Calculated properties

* orthorhombic HoCoGe (Pnma): DFT (r2SCAN) (remark: metallic, and in good metals electrons carry most of the heat) K/G 1.41, longitudinal wave velocity 4.21 km/s, vt 2.54 km/s, Debye-averaged speed of sound 2.81 km/s, characteristic Debye temperature Θ 323 K, theoretical minimum κL 0.77 W/mK
* orthorhombic SrIn2O4 (strontium indium oxide) (Pnma), single point on the r2SCAN geometry: HLE17 calculated band gap 2.76 eV [experimental value: band gap = 3.67 eV (orthorhombic, powder, diffuse reflectance)]